DFT results

We ran r²SCAN with HSE06 band edges on K on Ba's site in BaCaGa4O8 (Imm2) (remark: further charges may be stable) and found that its unpaired electron count at charge 0 is 1 and its unpaired electron count at charge -1 is 0.00.
We ran r²SCAN+rVV10 on Tl6Te3S (C2/m, no. 12) and found that its onset of interband transitions is 0.46 eV, its solar absorptivity of the opaque material is 54 %, its visible transmittance T_vis at a film thickness of 10 nm is 20 %, its spectral width of the hyperbolic regime is 0.00 eV and its mean imaginary dielectric constant ε₂ due to interband transitions at wavelengths of 800 to 2500 nm is 7.8.
When a Ni_Bi center in β-KBiS2 is calculated with r²SCAN+rVV10 with HSE06 band edges (remark: further charges may be stable), the ZPL (e⁻ capture at q = +2) is 1.41 eV, the E_rel (e⁻ capture at q = +2) is 1.03 eV, the mean phonon energy ħω for electron capture at q = +2 is 11 meV, the lower bound on the Huang–Rhys factor S for electron capture in charge state +2 is 89.9 and the classical activation energy for non-radiative electron capture by a centre of charge +2 is 0.03 eV.
When Sc3Se2S (Immm, no. 71) is calculated with BLYP, the calculated bandgap energy is 0.00 eV.
When Ba4CrNb3O12 (Im-3m, no. 229) is calculated with r²SCAN+U, the wavelength of the reflectance dip is 750 nm and the minimum reflectance of the dip is 2 %.
When Cs6Br5Cl (C2/m, no. 12) is calculated with r²SCAN+SOC, the spin-orbit-induced spin splitting in the valence band is 0.00 meV, the k-linear spin-splitting coefficient of the valence band is 0.00 eV Å, the conduction-band spin splitting Δ_c is 0.00 meV and the linear spin-splitting coefficient of the conduction band is 0.00 eV Å.
We ran r²SCAN+D4 on SrP4 (P21/c, no. 14) and found that its effective mass of electrons is 0.94 m_e.
We ran DFT (r2SCAN) on a dilute Ag solute in Ca2W2N5 (C2/m, no. 12) (remark: it replaces Ca) and found that its solution enthalpy at the solid solubility limit is 0.68 eV and its solute misfit volume is -1.1 Å³ per solute atom.
When holes in AgScTe2 (P-3m1, no. 164) is calculated with HSE06+SOC, the peak τ-scaled power factor σS²/τ at 300 K under the constraint abs(S) ≥ 100 μV K⁻¹ is 2.1 ×10¹⁰ W/(m K² s) and the peak τ-scaled power factor σS²/τ at 600 K under the constraint abs(S) ≥ 100 μV K⁻¹ is 5.8 ×10¹⁰ W/(m K² s).
When wurtzite AlSb ((0001) biaxial strain, ε = -0.75%) is calculated with DFT (LDA), the mean atomic volume is 28.1 Å3/atom. As measured, unstrained AlSb (F-43m) has a volume of 28.86 Å³/atom (diffraction).
We ran PET-OMAD-S (machine-learned potential) on the (100) surface of CaCu2Al2 (P4/nmm) (4.1 Å film) and found that its surface formation energy is 1.11 J/m^2.
We ran DFT (r2SCAN) on La4Ga2N (I4/mmm, no. 139) and found that its unsigned quadrupole coupling constant (QCC) of N is 1.72 MHz and its highest NQR transition frequency for N is 1.29 MHz.
We ran DFT (r2SCAN) on LiNb3O8 (P21/c, no. 14) and found that its elastic constant C46 is -5.1 GPa.
We ran DFT (r2SCAN) on Sc6Zn5Sn (Cmmm, no. 65) and found that its EFG V_zz (Sn) is -1.77 ×10²¹ V/m² and its EFG asymmetry parameter η at the Sn site is 0.09.
We ran r²SCAN+SOC on C16H11AgF2N3O2P (P-1, no. 2) and found that its spin-orbit-induced spin splitting in the valence band is 0.00 meV, its k-linear spin-splitting coefficient of the valence band is 0.00 eV Å, its conduction-band spin splitting Δ_c is 0.00 meV and its linear spin-splitting coefficient of the conduction band is 0.00 eV Å.
We ran DFT (r2SCAN) on ScFe2Ga4 (I4/mmm) (at 2 GPa) and found that its average DOS within approximately ±0.2 eV of the Fermi level is 0.391 states/eV per atom, its spin polarisation in the vicinity of the Fermi level is -26.55 % and its maximum local spin moment is 2.361 Bohr magnetons.
We ran r²SCAN and r²SCAN+rVV10 on Ba3Te2S (P-3m1, no. 164) and found that its ion-clamped dielectric constant is 5.15, its ε_ion is 6.84, its real part of the refractive index is 2.27, its birefringence δ is 0.008, its sub-gap reflectivity R is 0.151 and its electronic polarizability is 32.7 Å³ per formula unit.
We ran DFT (r2SCAN) on BiMgMnO6 (P-1) and found that its Bi 6s orbital occupancy per atom is 1.0, its mean energy of the filled bismuth 6s states measured from the valence band edge is -9.11 eV, its Bi 6p orbital occupancy per atom is 1.0, its mean energy of the filled bismuth 6p states measured from the valence band edge is -4.41 eV, its Mn 3d orbital occupancy per atom is 4.8 and its mean energy of the filled manganese 3d states measured from the valence band edge is -3.23 eV.
We ran r²SCAN+SOC on KGdS2 (R-3m, no. 166) and found that its calculated largest energy gap near the Fermi level is 2.296 eV and its calculated gap between the highest occupied and lowest unoccupied levels is 2.296 eV. When KGdS2 (R-3m) is measured, the optical gap is 3.76 eV (at room temperature, from photoluminescence excitation spectra, on an Eu-doped single crystal).
When CsErHgSe3 (Cmcm) is calculated with HSEsol (remark: without LO-TO splitting), the maximum zone-center phonon frequency (no LO-TO splitting) is 205 1/cm.
When Ba2NbS4 (I4/mmm) is calculated with r²SCAN+rVV10, the avg. Bader charge (Ba) is 1.50 e, the avg. Bader charge (Nb) is 1.91 e and the avg. Bader charge (S) is -1.23 e.
When SrLa3Mn4Sn4 (Pm) is calculated with DFT (r2SCAN), the mean atomic volume is 26.4 Å3/atom.
When Sc2TiC2 (C2/c, no. 15) is calculated with DFT (PBEsol), the average DOS within approximately ±0.2 eV of the Fermi level is 0.615 states/eV per atom, the Hill-averaged shear modulus G_H is 98.70 GPa, the E_Hill is 236.8 GPa, the ν_VRH is 0.200, the polycrystalline P-wave velocity is 8.287 km s⁻¹ and the S-wave velocity of the polycrystalline material is 5.077 km s⁻¹.
We ran r²SCAN+U+rVV10 on MnAu2Br6 (C2/c, no. 15) and found that its magnitude of the Mn spin magnetic moment with spin-orbit coupling is 4.25 Bohr magnetons and its net spin magnetisation including spin-orbit coupling is 4.15 μB per formula unit.